Formula  Symmetry  Case  Functional  Remark  Result  experiment
Zn4HgSSe4  No. 160  -  r²SCAN+SOC  -  calculated width of the largest electronic gap close to EF 0.585 eV; calculated highest occupied to lowest unoccupied eigenvalue gap 0.585 eV  -
PtZr5  No. 123  -  r2SCAN  -  avg. Bader charge (Zr) 0.42 e; avg. Bader charge (Pt) -1.87 e  -
CuAgSbO4  No. 74  -  r²SCAN+U  -  Vzz(Sb) 9.53 ×10²¹ V/m²; electric field gradient asymmetry η at the antimony nucleus 0.70; Sb NQCC (absolute value) 125 MHz; highest nuclear quadrupole resonance frequency of antimony 34.8 MHz  -
Ca3As2P  P-62m  neutral P vacancy, 36-atom cell, from the pure elements  r2SCAN  -  formation enthalpy 2.26 eV  -
AuAgNa2Te2  No. 40  -  PBEsol  -  average volume per atom 25.9 Å³/atom  -
Ba(SH)I  P63mc  -  r²SCAN+rVV10  -  ΔEf -1.48 eV/atom  -
C2H5IN6PbS  No. 14  -  r²SCAN+rVV10  -  formation energy relative to the convex hull 256 meV per atom; cohesion energy 4.03 eV/atom; volumetric mass density 3.67 g/cm^3; ΔHf (incl. SOC) -0.044 eV/atom  -
Ta2TiP  No. 63  -  r2SCAN  -  Ta NQCC (absolute value) 1042 MHz; highest nuclear quadrupole resonance frequency of tantalum 209 MHz; Vzz(P) 2.04 ×10²¹ V/m²; electric field gradient asymmetry η at the phosphorus nucleus 0.47  -
(110)-oriented Ni2PtFe2Mn surface  No. 99  3.7 Å thick  PBEsol+DMFT  not the ground state  highest long-lived on-site d-electron moment in the paramagnetic (PM) phase 3.974 μ_B; largest instantaneous d-shell moment m_inst 4.058 μ_B  -
Nb4CN  No. 164  -  PBEsol  -  single-crystal elastic constant C33 428.3 GPa; single-crystal elastic constant C44 92.90 GPa; orientationally averaged unscreened plasma frequency 4.648 eV; unscreened plasma energy in the basal plane 4.518 eV; unscreened plasma frequency along c 4.897 eV; direction-averaged ρλ 11.98 10⁻¹⁶ Ω m²  -
InZnAsSe  No. 160  ε_biax = +1% in the (0001) plane, all other strains zero  PBEsol  -  strain-induced change in total energy 1.615 meV per atom; average in-plane stress (tensile positive) 1.330 GPa  -
AmFeI6  No. 12  -  r²SCAN+U+rVV10  -  ħω_p 0.90 eV; square root of the mean-square Fermi velocity 1.59 ×10⁵ m/s; resistivity–mean free path product (ρλ) 108 ×10⁻¹⁶ Ω m²; lowest free-carrier plasma energy 0.65 eV; maximum Drude plasma frequency 1.10 eV; resistivity–mean free path product along the best axis 83.2 ×10⁻¹⁶ Ω m²  -
SnTa4B3  No. 194  -  r2SCAN  -  compression modulus 211 GPa  -
galena (PbS)  -  -  r²SCAN+rVV10  -  average linear thermal expansion coefficient at 300 K 22.0 10⁻⁶/K; mean Gruneisen coefficient γ(300 K) 2.56; thermal pressure slope αV·KT at 300 K 3.9 MPa/K; zero-point volume expansion 0.47 % of volume; V(300 K) 26.76 Å³/atom; density at 300 K 7.42 g/cm^3  linear thermal expansion coefficient = 21 10⁻⁶/K (B1, polycrystal, 293 K, bulk coarse-grained, approximate value), Grüneisen parameter = 2 (NaCl type), volume = 26.15 Å³/atom (diffraction), density = 7.6 g/cm³ (cubic, 298 K)
AlGaCu2La  No. 119  -  r2SCAN  -  Im ε_inter at ħω = 0.5 eV 46; Im ε_inter at ħω = 0.75 eV 38; Im ε_inter at ħω = 1 eV 37; Im ε_inter at ħω = 1.25 eV 23; Im ε_inter at ħω = 1.5 eV 15; Im ε_inter at ħω = 2 eV 16  -
Zn2HgMg2O5  No. 160  at 12 GPa  r²SCAN+D3(BJ)  -  average volume per atom 11.6 Å³/atom  -